Crystal & Space group & System & Theory & Result & experiment \\
\hline
ordered RbBr0.75Cl0.25 & Pm-3m, #221 & - & PET-OMAD-S (machine-learned potential) & orientation-averaged linear thermal expansion coefficient α_L(300 K) 42.92 ×10⁻⁶ K⁻¹; Grüneisen constant γ at 300 K 1.771; C_p at 300 K 52.72 J/(mol K); 298.15 K entropy 106.30 J/(mol K) & - \\
Zr2ScB6 & R-3m, #166 & - & PET-OMAD-S (machine-learned potential) & orientation-averaged linear thermal expansion coefficient α_L(300 K) 5.445 ×10⁻⁶ K⁻¹; Grüneisen constant γ at 300 K 1.262; C_p at 300 K 148.68 J/(mol K); 298.15 K entropy 108.90 J/(mol K) & - \\
TiN & - & - & DFT (PBEsol) & orientation-averaged linear thermal expansion coefficient α_L(300 K) 6.521 ×10⁻⁶ K⁻¹; Grüneisen constant γ at 300 K 1.785; C_p at 300 K 37.22 J/(mol K); 298.15 K entropy 29.38 J/(mol K) & linear thermal expansion coefficient 9.35 10⁻⁶/K (δ, 293 to 1273 K), heat capacity 37.2 J/(mol K) (300 K), standard entropy 30.3 J/(mol K) (298 K) \\
Al & - & - & PET-OMAD-S (machine-learned potential) & orientation-averaged linear thermal expansion coefficient α_L(300 K) 17.54 ×10⁻⁶ K⁻¹; Grüneisen constant γ at 300 K 1.837; C_p at 300 K 23.43 J/(mol K); 298.15 K entropy 26.52 J/(mol K) & linear thermal expansion coefficient 23 10⁻⁶/K (293 K, selected literature value), Grüneisen parameter 2.17 (298 K, from thermal expansion data), heat capacity 24.2 J/(mol K) (293 K), standard entropy 28.31 J/(mol K) (fcc (A1), 298 K) \\
ScTi3Ru4 & Im-3m & - & DFT (PBEsol) & orientation-averaged linear thermal expansion coefficient α_L(300 K) 7.088 ×10⁻⁶ K⁻¹; Grüneisen constant γ at 300 K 1.737; C_p at 300 K 186.00 J/(mol K); 298.15 K entropy 216.48 J/(mol K) & - \\
ordered YAs0.75P0.25 & Pm-3m, #221 & - & DFT (PBEsol) & orientation-averaged linear thermal expansion coefficient α_L(300 K) 9.666 ×10⁻⁶ K⁻¹; Grüneisen constant γ at 300 K 1.466; C_p at 300 K 47.60 J/(mol K); 298.15 K entropy 64.10 J/(mol K) & - \\
ZnSe & - & - & DFT-LDA & orientation-averaged linear thermal expansion coefficient α_L(300 K) 6.305 ×10⁻⁶ K⁻¹; Grüneisen constant γ at 300 K 0.758; C_p at 300 K 47.28 J/(mol K); 298.15 K entropy 70.80 J/(mol K) & linear thermal expansion coefficient 7.2 10⁻⁶/K (300 K), Grüneisen parameter 0.75 (high-temperature value, thermal expansion), heat capacity 49 J/(mol K) (300 K), standard entropy 16.8 cal/(mol K) (298 K) \\
MgO & - & - & DFT-LDA & orientation-averaged linear thermal expansion coefficient α_L(300 K) 9.993 ×10⁻⁶ K⁻¹; Grüneisen constant γ at 300 K 1.538; C_p at 300 K 37.06 J/(mol K); 298.15 K entropy 26.42 J/(mol K) & linear thermal expansion coefficient 11.2 10⁻⁶/K (powder, 300 K, X-ray diffraction), Grüneisen parameter 1.54 (300 K, from measured expansion), heat capacity 37.4 J/(mol K) (300 K, handbook value), standard entropy 6.4 cal/(mol K) (298 K, low-temperature heat capacity) \\
rock-salt NbC & - & - & PET-OMAD-S (machine-learned potential) & orientation-averaged linear thermal expansion coefficient α_L(300 K) 8.655 ×10⁻⁶ K⁻¹; Grüneisen constant γ at 300 K 2.417; C_p at 300 K 38.50 J/(mol K); 298.15 K entropy 40.62 J/(mol K) & linear thermal expansion coefficient 7 10⁻⁶/K (approximate), heat capacity 36.8 J/(mol K) (B1), standard entropy 35.4 J/(mol K) (298 K) \\
bct In & - & - & DFT (PBEsol) & orientation-averaged linear thermal expansion coefficient α_L(300 K) 30.26 ×10⁻⁶ K⁻¹; Grüneisen constant γ at 300 K 2.478; C_p at 300 K 26.72 J/(mol K); 298.15 K entropy 57.70 J/(mol K) & linear thermal expansion coefficient 32.1 10⁻⁶/K (polycrystal, 298 K, CRC Handbook value), Grüneisen parameter 2.24, heat capacity 27.9 J/(mol K) (273 to 373 K, mean over range), standard entropy 57.65 J/(mol K) (face-centred tetragonal, 298 K) \\
zinc-blende AlP & F-43m & - & PET-OMAD-S (machine-learned potential) & orientation-averaged linear thermal expansion coefficient α_L(300 K) 2.849 ×10⁻⁶ K⁻¹; Grüneisen constant γ at 300 K 0.422; C_p at 300 K 41.46 J/(mol K); 298.15 K entropy 42.94 J/(mol K) & linear thermal expansion coefficient 4.5 10⁻⁶/K (300 K), heat capacity 10 cal/(mol K) (298 K), standard entropy 47.3 J/(mol K) (zincblende, 298.15 K) \\
Au & Fm-3m & at 1.5 GPa & PET-OMAD-S (machine-learned potential) & orientation-averaged linear thermal expansion coefficient α_L(300 K) 15.99 ×10⁻⁶ K⁻¹; Grüneisen constant γ at 300 K 3.328; C_p at 300 K 25.68 J/(mol K); 298.15 K entropy 47.73 J/(mol K) & Au (Fm-3m) at ambient pressure: linear thermal expansion coefficient 14.3 10⁻⁶/K (298 K), heat capacity 25.4 J/(mol K) (293 K); Au (fcc, Fm-3m) at ambient pressure: Grüneisen parameter 3.03, standard entropy 11.32 cal/(mol K) \\
rock-salt CsF & - & - & PET-OMAD-S (machine-learned potential) & orientation-averaged linear thermal expansion coefficient α_L(300 K) 36.71 ×10⁻⁶ K⁻¹; Grüneisen constant γ at 300 K 1.812; C_p at 300 K 51.54 J/(mol K); 298.15 K entropy 93.94 J/(mol K) & linear thermal expansion coefficient 31.7 10⁻⁶/K (B1, 303 to 348 K), Grüneisen parameter 1.49 (298.15 K, thermodynamic), heat capacity 51.1 J/(mol K) (298 K), standard entropy 92.8 J/(mol K) (298 K) \\
IrPd & P4/mmm, #123 & - & PET-OMAD-S (machine-learned potential) & orientation-averaged linear thermal expansion coefficient α_L(300 K) 10.31 ×10⁻⁶ K⁻¹; Grüneisen constant γ at 300 K 3.070; C_p at 300 K 48.94 J/(mol K); 298.15 K entropy 69.70 J/(mol K) & - \\
ZnTe & - & - & DFT (PBEsol) & orientation-averaged linear thermal expansion coefficient α_L(300 K) 8.160 ×10⁻⁶ K⁻¹; Grüneisen constant γ at 300 K 0.869; C_p at 300 K 48.36 J/(mol K); 298.15 K entropy 81.76 J/(mol K) & linear thermal expansion coefficient 8.19 10⁻⁶/K (cubic, 283 K), Grüneisen parameter 0.07 (zincblende, low-temperature limit, from thermal expansion), heat capacity 51 J/(mol K) (cubic, 300 K), standard entropy 82.12 J/(mol K) (298 K, from fit to measured heat capacities, calorimetry) \\
InGa3Sb4 & P-43m & - & DFT (PBEsol) & orientation-averaged linear thermal expansion coefficient α_L(300 K) 6.500 ×10⁻⁶ K⁻¹; Grüneisen constant γ at 300 K 0.723; C_p at 300 K 192.16 J/(mol K); 298.15 K entropy 322.00 J/(mol K) & - \\
Li & Fm-3m, #225 & - & DFT (PBE) & orientation-averaged linear thermal expansion coefficient α_L(300 K) 38.44 ×10⁻⁶ K⁻¹; Grüneisen constant γ at 300 K 0.852; C_p at 300 K 23.63 J/(mol K); 298.15 K entropy 26.83 J/(mol K) & Li (Im-3m): Grüneisen parameter 0.95 (295 K, from measured thermal expansion and compressibility), heat capacity 24.2 J/(mol K) (298 K); Li (Na type (bcc), Im-3m): standard entropy 29.1 J/(mol K) (298 K); Li (bcc, Im-3m): linear thermal expansion coefficient 46 10⁻⁶/K (300 K) \\
LiNO3 & R-3c, #167 & - & PET-OMAD-S (machine-learned potential) & orientation-averaged linear thermal expansion coefficient α_L(300 K) 36.84 ×10⁻⁶ K⁻¹; CTE perpendicular to c at 300 K 31.59 ×10⁻⁶ K⁻¹; CTE ∥ c at 300 K 47.35 ×10⁻⁶ K⁻¹; Grüneisen constant γ at 300 K 1.676; C_p at 300 K 83.55 J/(mol K); 298.15 K entropy 82.20 J/(mol K) & heat capacity 83.3 J/(mol K) (298 K), standard entropy 90 J/(mol K) (298 K) \\
LiCuGa2Te4 & I-4, #82 & - & PET-OMAD-S (machine-learned potential) & orientation-averaged linear thermal expansion coefficient α_L(300 K) 9.693 ×10⁻⁶ K⁻¹; Grüneisen constant γ at 300 K 0.843; C_p at 300 K 189.60 J/(mol K); 298.15 K entropy 314.88 J/(mol K) & - \\
L12 ScAl3 & - & - & DFT (PBEsol) & orientation-averaged linear thermal expansion coefficient α_L(300 K) 12.47 ×10⁻⁶ K⁻¹; Grüneisen constant γ at 300 K 1.562; C_p at 300 K 91.12 J/(mol K); 298.15 K entropy 93.28 J/(mol K) & linear thermal expansion coefficient 16 10⁻⁶/K (polycrystal, 298 to 1173 K, push-rod dilatometry) \\
zinc-blende GeC & - & - & DFT (PBEsol) & orientation-averaged linear thermal expansion coefficient α_L(300 K) 3.484 ×10⁻⁶ K⁻¹; Grüneisen constant γ at 300 K 0.841; C_p at 300 K 33.08 J/(mol K); 298.15 K entropy 28.82 J/(mol K) & - \\
Cu3In2GaO6 & C2/m & - & PET-OMAD-S (machine-learned potential) & orientation-averaged linear thermal expansion coefficient α_L(300 K) 6.168 ×10⁻⁶ K⁻¹; Grüneisen constant γ at 300 K 0.948; C_p at 300 K 240.7 J/(mol K); 298.15 K entropy 272.3 J/(mol K) & - \\
IrPt & P4/mmm & - & DFT (PBE) & orientation-averaged linear thermal expansion coefficient α_L(300 K) 8.188 ×10⁻⁶ K⁻¹; Grüneisen constant γ at 300 K 2.636; C_p at 300 K 51.28 J/(mol K); 298.15 K entropy 79.44 J/(mol K) & - \\
AlB2-type HfB2 & - & - & DFT (PBEsol) & orientation-averaged linear thermal expansion coefficient α_L(300 K) 4.681 ×10⁻⁶ K⁻¹; Grüneisen constant γ at 300 K 1.365; C_p at 300 K 48.30 J/(mol K); 298.15 K entropy 41.31 J/(mol K) & linear thermal expansion coefficient 5.3 10⁻⁶/K (C32), heat capacity 11.89 cal/(mol K) (293 K), standard entropy 42.9 J/(mol K) (hexagonal, 298 K) \\
ordered Si0.5Ge0.5O2 & I4_1md, #109 & - & PET-OMAD-S (machine-learned potential) & orientation-averaged linear thermal expansion coefficient α_L(300 K) 5.525 ×10⁻⁶ K⁻¹; Grüneisen constant γ at 300 K 1.327; C_p at 300 K 48.03 J/(mol K); 298.15 K entropy 33.96 J/(mol K) & - \\
B4AsN3 & P-43m, #215 & - & DFT (PBEsol) & orientation-averaged linear thermal expansion coefficient α_L(300 K) 3.848 ×10⁻⁶ K⁻¹; Grüneisen constant γ at 300 K 1.141; C_p at 300 K 101.44 J/(mol K); 298.15 K entropy 60.056 J/(mol K) & - \\
rock-salt PbSe & Fm-3m & - & PET-OMAD-S (machine-learned potential) & orientation-averaged linear thermal expansion coefficient α_L(300 K) 22.06 ×10⁻⁶ K⁻¹; Grüneisen constant γ at 300 K 2.199; C_p at 300 K 51.36 J/(mol K); 298.15 K entropy 105.36 J/(mol K) & linear thermal expansion coefficient 19.5 10⁻⁶/K (298 K), Grüneisen parameter 2 (powder, 298 K, thermodynamic), heat capacity 50.3 J/(mol K) (NaCl type, 300 K), standard entropy 24.5 cal/(mol K) (NaCl type, 298 K) \\
ordered Cs0.5Rb0.5I & P4/mmm, #123 & - & DFT (PBEsol) & orientation-averaged linear thermal expansion coefficient α_L(300 K) 41.69 ×10⁻⁶ K⁻¹; Grüneisen constant γ at 300 K 1.657; C_p at 300 K 52.70 J/(mol K); 298.15 K entropy 123.54 J/(mol K) & - \\
Zr2TiB6 & R-3m, #166 & - & DFT (PBEsol) & orientation-averaged linear thermal expansion coefficient α_L(300 K) 4.732 ×10⁻⁶ K⁻¹; Grüneisen constant γ at 300 K 1.319; C_p at 300 K 141.48 J/(mol K); 298.15 K entropy 99.00 J/(mol K) & - \\
ordered K2Te0.5Se0.5 & P4/mmm, #123 & - & DFT (PBEsol) & orientation-averaged linear thermal expansion coefficient α_L(300 K) 28.21 ×10⁻⁶ K⁻¹; Grüneisen constant γ at 300 K 1.321; C_p at 300 K 75.90 J/(mol K); 298.15 K entropy 139.23 J/(mol K) & - \\
CdS & Cmc2_1, #36 & - & PET-OMAD-S (machine-learned potential) & orientation-averaged linear thermal expansion coefficient α_L(300 K) 3.169 ×10⁻⁶ K⁻¹; Grüneisen constant γ at 300 K 0.368; C_p at 300 K 46.38 J/(mol K); 298.15 K entropy 73.30 J/(mol K) & CdS (P63mc): Grüneisen parameter 0.61 (298 K), heat capacity 48.7 J/(mol K) (298 K), standard entropy 69 J/(mol K) (298 K); CdS (hexagonal, P63mc): linear thermal expansion coefficient 4 10⁻⁶/K (300 K) \\
rock-salt SnTe & Fm-3m & - & DFT (PBEsol) & orientation-averaged linear thermal expansion coefficient α_L(300 K) 18.33 ×10⁻⁶ K⁻¹; Grüneisen constant γ at 300 K 1.999; C_p at 300 K 50.82 J/(mol K); 298.15 K entropy 99.38 J/(mol K) & linear thermal expansion coefficient 21.3 10⁻⁶/K (298 K), heat capacity 12 cal/(mol K) (NaCl type, 300 K), standard entropy 101 J/(mol K) (298 K) \\